Calculated properties

compound; space group; case; functional; theoretical energy band gap [eV]; observed
wurtzite SiGe; -; -; HSE06; 1.02; Si0.5Ge0.5 (alloy, amorphous): optical gap 1.43 eV (film, hydrogenated a-Si,Ge:H, about 50 at.% Ge, magnetron sputtered, Tauc plot)
Ag3NSeO3; No. 161; -; r²SCAN; 0.94; -
Ti2FeGa8; No. 123; -; r²SCAN; 0.00; -
MgAl2Se4; R-3m; -; HSE06 with spin-orbit coupling; 2.02; -
ThOSe; P4/nmm; -; r2SCAN+rVV10; 1.16; band gap 1.65 eV (single crystal, single-crystal optical absorption)
BaLa2ZnO5; No. 140; -; HSE06; 4.66; optical gap 4.7 eV (roughly, from a Tauc plot for an indirect gap, at an unstated temperature, by diffuse reflectance, on a powder)
PbFCl-type EuOCl; No. 129; -; r2SCANh; 1.51; -
BaCuAs; No. 187; -; r²SCAN; 0.20; -
Laves phase RbBi2; -; on the lattice of KBi2; SCAN; 0.00; unstrained RbBi2 (Fd-3m): band gap 0 eV (a metal, no gap)
K2BrCl5; No. 14; -; DD-r2SCANH with spin-orbit coupling; 5.25; -
BaTh(BO3)2; No. 148; -; DD-r2SCANH with spin-orbit coupling; 7.76; -
KInSn2; No. 122; -; HSE06; 0.53; -
Ti3CN2; No. 164; on the lattice of Hf3CN2; r2SCAN+D3(BJ); 0.00; -
Cs2LuF5; No. 119; -; HSE06; 6.52; -
HfMoN2; P-6m2; on the lattice of HfNbN2; PBE; 0.00; -
HgZnF3; No. 162; -; HSE06; 3.40; -
Ge2Y2Te5; No. 164; +3% biaxial strain in the (0001) plane; HSE06@PBE; 1.12; -
RbK3(O2)2; No. 5; -; HSE06; 4.09; -
sphalerite (ZnS); -; at 4.5 GPa; HSE06@PBE; 3.67; ZnS (sphalerite, F-43m) at ambient pressure: band gap 3.67 eV
Tc2Al3; P-3m1; -; r²SCAN; 0.00; -
CsK2Bi; No. 225; -; HSE06 with spin-orbit coupling; 0.57; -
KYS2; No. 166; -; HSE06@PBE; 3.37; KYS2 (R-3m): band gap 4.01 eV (doped, band edge in photoluminescence excitation)
PbSb2O6-type SrSb2O6; P-31m; -; PBE; 2.89; band gap 5.0 eV (powder, optical)
CuAu-ordered GaAlN2; -; -; PBE; 2.65; -